DFT-PBEsol predicts that ordered HgTe0.25S0.75 [P-43m] has an atomic volume of 28 A^3/atom.
PET-MAD-S 1.6 (machine-learned potential) gives ZrO2 [P42/nmc] an atomic volume of 11 A^3/atom. Experiment gives it a volume of 11.13 Å³/atom (diffraction).
DFT (r2SCAN) predicts that SrHgPb [P63/mmc] has an atomic volume of 32 A^3/atom.
DFT (r2SCAN) gives diamond cubic Si [Fd-3m] an atomic volume of 20 A^3/atom. In experiments on it, the volume is 20.02 Å³/atom (298 K, diffraction).
PET-MAD-S 1.6 (machine-learned potential) predicts that zinc-blende AlAs [F-43m] (+0.75% uniaxial strain along [111]) has an atomic volume of 23 A^3/atom. Experimentally, unstrained AlAs (F-43m) has a volume of 22.67 Å³/atom (diffraction).
r²SCAN+rVV10 predicts that Ca2Mn2AuP3 [P3m1] has an atomic volume of 20 A^3/atom.
r²SCAN+rVV10 predicts that BaBeSe2 [C2/c] has an atomic volume of 25 A^3/atom.
PET-OMAD-S (machine-learned potential) gives Cu3Au-type Cu3Pd an atomic volume of 12 A^3/atom. Experimentally, it has a volume of 12.56 Å³/atom (diffraction).
DFT-PBEsol gives wurtzite MgSe (at 4.5 GPa) an atomic volume of 24 A^3/atom.
DFT-PBEsol predicts that α-Sn [Fd-3m] (-1.2% biaxial strain in the (111) plane) has an atomic volume of 34 A^3/atom. Experiment gives unstrained Sn (Fd-3m) a volume of 34.19 Å³/atom (diffraction).
PET-OMAD-S (machine-learned potential) predicts that InAl2N3 [I-4m2] has an atomic volume of 12 A^3/atom.
DFT (r2SCAN) gives BeThF6 [Fm-3m] an atomic volume of 16 A^3/atom.
DFT (r2SCAN) predicts that rock-salt TiC [Fm-3m] (at 9 GPa) has an atomic volume of 10 A^3/atom. In the lab, TiC (Fm-3m) at ambient pressure shows a volume of 10.13 Å³/atom (diffraction).
DFT (r2SCAN) predicts that ordered In0.8Al0.2P0.4Sb0.6 [Imm2] (-0.5% biaxial strain in the (001) plane) has an atomic volume of 30 A^3/atom.
DFT (r2SCAN) gives TlCr3O8 [C2/m] an atomic volume of 15 A^3/atom.
BLYP gives VFeSb [F-43m] (at 4 GPa) an atomic volume of 16 A^3/atom.